{"formula": "BaGe (Cmcm, 8 atoms per cell)", "source": "measured", "unit cell volume [Å³]": 260}
{"formula": "HfC (Fm-3m, Z = 4, powder, X-ray diffraction)", "source": "measured", "unit cell volume [Å³]": 100}
{"formula": "Th2Co7 (α, Ce2Ni7 type, P63/mmc, 36 atoms per cell, X-ray powder diffraction)", "source": "measured", "unit cell volume [Å³]": 540}
{"formula": "CeNi (Cmcm, 8 atoms per cell, 295 K)", "source": "measured", "unit cell volume [Å³]": 172}
{"formula": "CoTiO3 (R-3, hexagonal axes, 30 atoms per cell, single crystal, 100 K, single-crystal X-ray diffraction)", "source": "measured", "unit cell volume [Å³]": 308}
{"formula": "CaFeTi2O6 (P42/nmc, 40 atoms per cell, diffraction)", "source": "measured", "unit cell volume [Å³]": 427}
{"formula": "Ba4NbRu3O12 (12L hexagonal perovskite, R-3m, hexagonal axes, Z = 3, 300 K, hexagonal setting, powder XRD Rietveld)", "source": "measured", "unit cell volume [Å³]": 821}
{"formula": "Na6MnS4 (P63mc, 22 atoms per cell, diffraction)", "source": "measured", "unit cell volume [Å³]": 487}
{"formula": "CuCN (R3m, hexagonal axes, Z = 3, powder, 10 K, neutron diffraction)", "source": "measured", "unit cell volume [Å³]": 147}
{"formula": "CaAu2O4 (I41/a, Z = 4, diffraction)", "source": "measured", "unit cell volume [Å³]": 360}
{"formula": "SrAs4Rh6 (P-6m2, 11 atoms per cell, diffraction)", "source": "measured", "unit cell volume [Å³]": 172}
{"formula": "Ti5Si3 (D8_8, P63/mcm, 16 atoms per cell)", "source": "measured", "unit cell volume [Å³]": 251}
{"formula": "Nb4Ni2C (Fd-3m, Z = 16, powder)", "source": "measured", "unit cell volume [Å³]": 1580}
{"formula": "Ta5B6 (Cmmm, 22 atoms per cell, diffraction)", "source": "measured", "unit cell volume [Å³]": 233}
{"formula": "TiO2 (anatase, I41/amd, Z = 4)", "source": "measured", "unit cell volume [Å³]": 136}
{"formula": "Ca3Fe2Si3O12 (garnet, Ia-3d, Z = 8, cell edge measurement)", "source": "measured", "unit cell volume [Å³]": 1740}
{"formula": "GeS2 (II, I-42d, 12 atoms per cell)", "source": "measured", "unit cell volume [Å³]": 274}
{"formula": "Ti3Sb (Pm-3n, Z = 2, polycrystal, 295 K, powder XRD)", "source": "measured", "unit cell volume [Å³]": 142}
{"formula": "Gd3Fe5O12 (garnet, Ia-3d, 160 atoms per cell, powder, glycine/nitrate ratio 1, X-ray diffraction)", "source": "measured", "unit cell volume [Å³]": 1940}
{"formula": "RhTe2 (CdI2 type, P-3m1, Z = 1, high-temperature form)", "source": "measured", "unit cell volume [Å³]": 72}
{"formula": "YPd3S4 (cubic NaPt3O4 type, Pm-3n, 16 atoms per cell, powder, diffraction)", "source": "measured", "unit cell volume [Å³]": 292}
{"formula": "NaAsSe2 (Pc, 32 atoms per cell, 100 K, diffraction)", "source": "measured", "unit cell volume [Å³]": 815}
{"formula": "CsPuCl4O4 (P21212, Z = 2, 173 K, diffraction)", "source": "measured", "unit cell volume [Å³]": 540}
{"formula": "SrSe (Fm-3m, Z = 4)", "source": "measured", "unit cell volume [Å³]": 242}
{"formula": "Pu2C3 (D5c, I-43d, 40 atoms per cell)", "source": "measured", "unit cell volume [Å³]": 538}
{"formula": "KBa4Sb3O (I4/mcm, 36 atoms per cell)", "source": "measured", "unit cell volume [Å³]": 1290}
{"formula": "MnC6O4N18H18Cl2 (P3, 49 atoms per cell, 296 K, diffraction)", "source": "measured", "unit cell volume [Å³]": 483}
{"formula": "BaTiSi3O9 (benitoite, low-pressure hexagonal, P-6c2, 28 atoms per cell, single crystal, 294 K, single-crystal X-ray diffraction)", "source": "measured", "unit cell volume [Å³]": 372}
{"formula": "RbB5O8 (Pbca, 112 atoms per cell, diffraction)", "source": "measured", "unit cell volume [Å³]": 1330}
{"formula": "TiO2 (I41/amd, 12 atoms per cell, diffraction)", "source": "measured", "unit cell volume [Å³]": 144}
{"formula": "NbRu (Pm-3m, 2 atoms per cell, diffraction)", "source": "measured", "unit cell volume [Å³]": 32}
{"formula": "GdNi9In2 (YNi9In2 type, P4/mbm, 24 atoms per cell)", "source": "measured", "unit cell volume [Å³]": 328}